DFT results

With r2SCAN+rVV10, we obtain for K2NiF4-type rubidium tetrafluorozincate a static dielectric constant κ of 6.2.
With PBE, we obtain for WNi<sub>2</sub>Ir [I-4m2, tetragonal] an E<sub>f</sub> of -0.21 eV per atom.
Calculations on LiPbCuO<sub>4</sub> [Imma, orthorhombic] with HSE06 yield a theoretical E<sub>gap</sub> of 1.63 eV.
Calculations on diboron trisulfide (B<sub>2</sub>S<sub>3</sub>) [P6<sub>3</sub>/m, hexagonal] with r2SCAN+rVV10 with independent particles and HSE06's gap yield an ion-clamped dielectric constant within the independent-particle approximation (IPA) of 4.81, an Abbe number V<sub>d</sub> of 9.1, a spread of the absorption onset energy E<sub>onset</sub> between polarisations of 0.22 eV, a theoretical maximum solar cell efficiency for a film 500 nm thick of 4.2 % and a linear absorption coefficient at a wavelength of 589 nm of 0.00 per μm.
Calculations on Mn<sub>7</sub>S<sub>2</sub>Cl<sub>10</sub> [P2/m, monoclinic] (transition: Curie) with r2SCAN+U+rVV10 fit to orders yield a θ<sub>CW</sub> (fit to energies of magnetic configurations) of -76 K and a width of the magnon spectrum from mapping the energies of magnetic orders onto a spin model of 25 meV.
Calculations on Be<sub>2</sub>Zn<sub>2</sub>P<sub>3</sub> [R-3m, rhombohedral] with r²SCAN yield an electrical resistivity at 300 K of 29.3 μΩ·cm.
Calculations on zinc-blende aluminium phosphide [F-43m, cubic] with PBE+D3(BJ) yield a static dielectric constant κ of 10.2. When AlP (F-43m) is measured, the static permittivity is 9.8 (300 K).
With mBJ, we obtain for O substituting for N (site 1 of 4) in α-Si3N4 [P31c] (1 in 16) a total magnetization of the cell of 1 Bohr magnetons and a largest local spin magnetic moment μ<sub>spin</sub> of 0.332 Bohr magnetons.
With a switching path (energies and Berry phases in r2SCAN+rVV10), we obtain for CsZnCl<sub>3</sub> [Amm2, orthorhombic] an intrinsic coercive field of 35.0 MV/cm.
Calculations on calcium acetylide (CaC<sub>2</sub>) [I4/mmm, tetragonal] with PBEsol yield a softest optical mode frequency at q = 0 (negative if unstable) of 234.0 1/cm.
Calculations on Sr<sub>4</sub>PS<sub>2</sub>Cl [I4/mmm, tetragonal] with r²SCAN yield a density of 3.51 g/cm^3 and an energy of cohesion of 4.42 eV per atom.
With PBE, we obtain for rock-salt tin antimonide (wavelength: 633, thickness: 10) a b* value of 0.00, a chroma in the L*a*b* color space of 0.00, an α<sub>sol</sub> (flat surface) of 12 %, a T<sub>vis</sub> (10 nm film) of 18 % and a spectral bandwidth of optical hyperbolicity of 0.00 eV.
Calculations on ZnCr2F6 [P21/c] with HSE06 yield a theoretical direct band gap of 3.36 eV.
Calculations on the (001) face-centered cubic magnesium metal surface (6.8-Å-thick slab) with PBE yield a work function Φ of 3.38 eV. Measurements on Mg (P63/mmc) find a work function of 3.66 eV.
Calculations on rock-salt NaCl [Fm-3m] (+1.5% biaxial strain in the (001) plane) with GW (G0W0@PBE) yield a theoretical minimum direct band gap of 7.985 eV. Experimentally, unstrained NaCl (Fm-3m) has a band gap of 8.7 eV (single crystal, direct).
With PBEsol, we obtain for RuIrGeTi [P4mm, tetragonal] a density of electronic states g(E) within roughly 0.2 eV on either side of the Fermi level of 0.763 states/eV per atom, a mean magnitude of the group velocity on the Fermi surface of 2.636 10⁵ m/s, a direction-averaged Drude plasma frequency of 3.681 eV, an unscreened plasma energy in the basal plane of 4.192 eV, a Drude ħω_p (c-axis component) of 2.347 eV and a direction-averaged ρλ of 11.71 10⁻¹⁶ Ω m².
With AM05, we obtain for zinc-blende ZnS [F-43m] (+0.5% uniaxial strain along [111]) a V/N of 19.3 A^3/atom. Experiment gives unstrained ZnS (F-43m) a volume of 20.51 Å³/atom (diffraction).
Calculations on antiperovskite Sc<sub>3</sub>AlC with LDA yield a V/N of 17.3 A^3/atom.
Calculations on ThGeMoO<sub>7</sub> [R3m, rhombohedral] with r²SCAN yield a density of 3.54 g/cm^3 and an energy of cohesion of 6.08 eV per atom.
With rev-vdW-DF2, we obtain for SbAl [I4<sub>1</sub>/amd, tetragonal] a V/N of 24.5 A^3/atom. In the lab, SbAl (F-43m) shows a volume of 28.86 Å³/atom (diffraction).
Calculations on a sheet of 1T-hafnium disulphide [P-3m1, trigonal] (1-layer-thick film) with MACE-MPA-0+D3(BJ) (machine-learned potential) yield an energy of cleavage of 0.38 J m-2.
Calculations on RbMoReAs2 [P-6m2] with r²SCAN yield an E<sub>f</sub> of -0.38 eV per atom.
Calculations on UZr<sub>2</sub>C<sub>3</sub> [Immm, orthorhombic] with r²SCAN yield a line resistivity at 8 nm linewidth and 300 K (square cross-section, r2SCAN) of 19.3 μΩ·cm.
Calculations on Pd<sub>5</sub>Br<sub>2</sub>Cl<sub>8</sub> [P-1, triclinic] with r2SCAN+rVV10 yield a density of 4.78 g/cm^3, a ΔE vs. competing phases of 9 meV atom⁻¹ and an energy of cohesion of 3.02 eV per atom.
With PBEsol, we obtain for B1 niobium(IV) carbide (uniaxial [001] strain of -0.75%) a basal-plane ρ<sub>e</sub>-ph at 300 K of 18.13 μΩ·cm, a 300 K lattice-scattering resistivity along c of 16.38 μΩ·cm, an electron-phonon coupling strength λ of 0.793 and an electron mean free path at 300 K of 4.191 nm. In experiments on unstrained NbC (Fm-3m), the resistivity is 51.02 μΩ cm (298 K) and the resistivity is 19 μΩ cm. In experiments on unstrained NbC (NaCl type, Fm-3m), the electron–phonon coupling constant is 0.7 (by McMillan's formula, derived from measured Tc and Debye temperature).
With r2SCAN+U, we obtain for TbMnWO6 [P21/c] (remark: 4f moments left out) a net magnetization of 0.44 Bohr magnetons per atom.
Calculations on NaTa2W3H5 [P4/mmm] with r²SCAN yield a density of 13.35 g/cm^3, an energy of cohesion of 4.83 eV per atom and a DOS at the Fermi level of 0.30 per eV per atom.
Calculations on MgZn<sub>3</sub>Te<sub>4</sub> [Pnma, orthorhombic] with HSE06 yield a theoretical direct band gap of 2.44 eV. Experimentally, MgZn3Te4 (alloy, F-43m) has a band gap of 2.4 eV (UV-vis-NIR transmittance).
With PBEsol, at 300 K with vibrations, we obtain for YbPdSn [Pnma] a vibrationally corrected PBEsol equilibrium volume at 300 K of 21.62 A^3/atom.
Calculations on Mg<sub>6</sub>BiAs<sub>3</sub> [Cm, monoclinic] with HSEsol (remark: doubtful: it includes the strain energy of another functional's geometry) yield a ΔE<sub>mix</sub> vs. P-3m1 Mg<sub>3</sub>Bi<sub>2</sub> and P-3m1 Mg<sub>3</sub>As<sub>2</sub> of 33.15 meV atom⁻¹.
Calculations on Ba2Ca2Hg [I4/mmm] with r²SCAN yield a V/N of 44.7 A^3/atom.
Calculations on ScTcC<sub>2</sub> [R-3m, rhombohedral] with PBE yield a theoretical E<sub>gap</sub> of 0.00 eV.